Computed values

We ran DFT (r2SCAN) on ZrTa2N (P4/nmm) and found that its shear modulus G is 81.2 GPa, its Young's modulus E is 216 GPa, its Poisson's ratio is 0.33, its mass per unit volume is 12.6 g/cm3, its bulk modulus B is 215 GPa and its universal anisotropy factor AU is 0.46. When LaFeGa6 (P4/mmm) is calculated with DFT (r2SCAN), the single-crystal elastic constant C11 is 130 GPa, the single-crystal elastic constant C12 is 48.4 GPa, the single-crystal elastic constant C13 is 65.5 GPa, the single-crystal elastic constant C33 is 136 GPa, the single-crystal elastic constant C44 is 24.4 GPa and the single-crystal elastic constant C66 is 29.7 GPa. When La on In's site in orthorhombic LaInO3 (Pnma) (in the growth that favours it most) is calculated with r2SCAN with HSE06 band edges, the formation energy at the VBM for charge state +2 is 0.99 eV and the formation energy at the VBM for charge state 0 is 1.17 eV. When FeSiO3 (Pbca) is calculated with r2SCAN+U, the cell volume per atom is 11.0 Å³ per atom. Experiment gives it a volume of 10.94 Å³/atom (297 K, diffraction). When GaSiAsS (P3m1) (300 K) is calculated with r2SCAN+rVV10, the phonon frequency below which 50% of the heat is carried for a grain size of 100 nm is 90 cm^-1 and the phonon frequency below which 90% of the heat is carried for a grain size of 100 nm is 140 cm^-1. When LiBaSbCl6 (P312) is calculated with r2SCAN+rVV10 shifted to the HSE06 gap, the ordinary refractive index at 589 nm is 1.98 and the refractive index nc at 589 nm is 1.96. When Ba4Bi3O10 (I4/mmm) is calculated with DFT (r2SCAN), the lightness (L*) is 32, the CIELAB a* is -8, the CIE b* is -19 and the C* value in CIELAB color space is 21. When Ca2AuN (Cmcm) is calculated with HSE06 + SOC, the undoped electrical conductivity over relaxation time along the a axis at room temperature is 66 ×10¹⁸ per Ω m s, the undoped electrical conductivity over relaxation time along the a axis at 600 K is 95 ×10¹⁸ per Ω m s and the undoped electrical conductivity over relaxation time along the a axis at 900 K is 130 ×10¹⁸ per Ω m s.